{"formula": "Ti3Ru2Os", "sg": "P-3m1", "xc": "PET-OMAD-S (machine-learned potential)", "bulk modulus B [GPa]": 215}
{"formula": "CsIn3Al2Te8", "sg": "C2/m", "case": "temperature: 300", "xc": "Boltzmann equation in r2SCAN+rVV10", "average κ_L at 300 K (BTE, r2SCAN) [W/m·K]": 0.65, "minimum principal component of κ_ph(300 K) from the BTE at the r²SCAN level [W/m·K]": 0.26, "r2SCAN Boltzmann-transport lattice thermal conductivity anisotropy (highest/lowest direction) at 300 K": 4.98}
{"formula": "TlAlSi2Te6", "sg": "P1, triclinic", "case": "temperature: 800", "xc": "PET-MAD, by classical dynamics at 300 K", "coefficient of linear thermal expansion (CLTE) at 300 K from MD simulations using a universal machine-learning potential [10⁻⁶/K]": 14.6}
{"formula": "cubic BN", "case": "biaxially strained by -2% in the (001) plane", "xc": "BLYP", "V/N [A^3/atom]": 6, "experimental value": "unstrained BN (F-43m): volume = 5.91 Å³/atom (diffraction)"}
{"formula": "hcp Zn", "xc": "r²SCAN", "room-temperature resistivity [micro-ohm cm]": 6, "experimental value": "resistivity = 5.8 μΩ cm (293 K, bulk metal)"}
{"formula": "ReC2", "sg": "P63/mmc, hexagonal", "xc": "PET-OMAD-S (machine-learned potential)", "lowest zone-center optical phonon frequency (negative if imaginary) [cm⁻¹]": -186.1}
{"formula": "MoReS4", "sg": "C2/m", "case": "sheet, 2 layers", "xc": "PBE+D3(BJ)", "cleavage energy E_cl [J m-2]": 0.6}
{"formula": "AlB2N2P", "sg": "Imm2, orthorhombic", "case": "biaxially strained by -2.4% in the (001) plane", "xc": "SevenNet-l3i5 (machine-learned potential)", "remark": "doubtful: it relaxed to a cell whose proportions differ from the given one's by over 8%", "strain energy per atom [meV atom⁻¹]": 9.927, "average in-plane stress (σ_xx + σ_yy)/2 (tensile > 0) [GPa]": -4.866}
{"formula": "CeZrAs4", "sg": "P4mm, tetragonal", "xc": "r²SCAN", "formation energy [eV per atom]": -1.0}
{"formula": "CuNiAl2", "sg": "Fm-3m, cubic", "xc": "PET-OMAD-S (machine-learned potential)", "V/N [A^3/atom]": 12}
{"formula": "tetragonal SiS2", "sg": "I-42d", "xc": "GGA-PBEsol", "length of lattice vector a [Å]": 5.499, "length of lattice vector c [Å]": 8.606, "D_calc [g/cm^3]": 2.353, "mean nearest-neighbor separation [Å]": 2.141, "minimum distance from Si to its nearest neighbors [Å]": 2.141, "largest Si–ligand distance in the first coordination shell [Å]": 2.141, "experimental value": "a = 5.42, c = 8.718 Å (diffraction); SiS2 (orthorhombic, Ibam): density = 2.02 g/cm³"}
{"formula": "CuAlSe2", "sg": "R-3m", "xc": "GGA-PBEsol", "calculated E_g^dir [eV]": 1.737, "experimental value": "CuAlSe2 (I-42d): band gap = 2.65 eV"}
{"formula": "CsLuSe2", "sg": "P63/mmc", "xc": "HSEsol", "calculated smallest valence-to-conduction band separation at the same k-point [eV]": 3.35, "D_calc [g/cm^3]": 6.40}
{"formula": "ordered CdSe0.5Te0.5", "sg": "R3m, rhombohedral", "xc": "GGA-PBEsol", "calculated energy gap [eV]": 0.1}
{"formula": "Heusler ScCu2Ga", "sg": "Fm-3m", "xc": "LDA", "bulk modulus B [GPa]": 134}
{"formula": "AgPbOBr", "sg": "P4/nmm, tetragonal", "xc": "r2SCAN+rVV10", "formation energy [eV per atom]": -0.9}
{"formula": "Y2RhAu", "sg": "Fm-3m, cubic", "xc": "GGA-PBE", "D_calc [g/cm^3]": 9.08, "energy relative to competing phases [meV atom⁻¹]": 42, "energy of cohesion [eV per atom]": 5.11, "electronic density of states at the Fermi level N(E_F) [per eV per atom]": 0.58}
{"formula": "FeVF6", "sg": "R-3, rhombohedral", "xc": "r²SCAN", "V/N [A^3/atom]": 13}
{"formula": "NaAlO2", "sg": "I-42d", "xc": "r²SCAN", "net magnetization [μB/atom]": 0.0}
{"formula": "L10 AuCu", "sg": "P4/mmm, tetragonal", "case": "12 GPa", "xc": "GGA-PBEsol", "elastic Debye temperature θ_D [K]": 246.5}
{"formula": "K2Ga2As2O7", "sg": "Imm2, orthorhombic", "xc": "r²SCAN", "V/N [A^3/atom]": 18}
{"formula": "antifluorite K2Te", "case": "under uniaxial strain of +2% in the [001] direction", "xc": "GGA-PBEsol", "V/N [A^3/atom]": 44, "experimental value": "unstrained K2Te (Fm-3m): volume = 45.15 Å³/atom (diffraction)"}
{"formula": "Ca2(CO3)I2", "sg": "P321, trigonal", "xc": "r²SCAN", "V/N [A^3/atom]": 25}
{"formula": "CsCl-type LaMg", "xc": "r²SCAN", "D_calc [g/cm^3]": 4.30, "energy relative to competing phases [meV atom⁻¹]": -8, "energy of cohesion [eV per atom]": 2.95}
{"formula": "Cs3SbO3", "sg": "P213, cubic", "xc": "r²SCAN", "electron band mass [mₑ]": 2.41}
{"formula": "VAs", "sg": "P63/mmc, hexagonal", "case": "double counting: fixed, kelvin: 600", "xc": "PBEsol+DMFT at 600 K with a fixed double counting, paramagnetic", "energy gap from paramagnetic DMFT [eV]": 0.0, "DMFT mass renormalization": 2.2, "DMFT Sommerfeld coefficient per mole of formula units [mJ/(mol K²)]": 12.3, "largest long-lived local moment along one axis in paramagnetic DMFT [μB]": 0.9, "largest instantaneous local magnetic moment along one axis from DMFT [μB]": 2.09, "experimental value": "VAs (Pnma): band gap = 0 eV (metallic, no gap)"}
{"formula": "alpha-AlH3", "xc": "PET-OMAD-S (machine-learned potential)", "C44 [GPa]": 14.87, "Poisson's ratio (Hill)": 0.237, "longitudinal sound speed in the polycrystalline material [km/s]": 6.392, "polycrystalline shear wave velocity [km/s]": 3.755, "elastic Debye temperature θ_D [K]": 618.5}
{"formula": "B2 YZn", "case": "biaxially strained by -1% in the (001) plane", "xc": "AM05", "V/N [A^3/atom]": 22, "experimental value": "unstrained YZn (Pm-3m): volume = 22.90 Å³/atom (diffraction)"}
{"formula": "Sn2Si3C2Ge3", "sg": "R3m, rhombohedral", "xc": "r²SCAN", "length of lattice vector a [Å]": 3.760, "length of lattice vector c [Å]": 47.07, "D_calc [g/cm^3]": 4.873, "mean nearest-neighbor separation [Å]": 2.207, "minimum nearest-neighbour distance [Å]": 1.897}
{"formula": "TiWO5", "sg": "I4mm, tetragonal", "case": "keeping the SnWO5 lattice", "xc": "GGA-PBEsol", "calculated E_g^dir [eV]": 0.649}
{"formula": "Ruddlesden-Popper Ba2ZrO4", "xc": "r²SCAN", "calculated E_g^dir [eV]": 3.751}
{"formula": "Cs2HfOSe2", "sg": "Cmcm, orthorhombic", "xc": "r2SCAN+rVV10", "D_calc [g/cm^3]": 5.29, "energy of cohesion [eV per atom]": 4.71}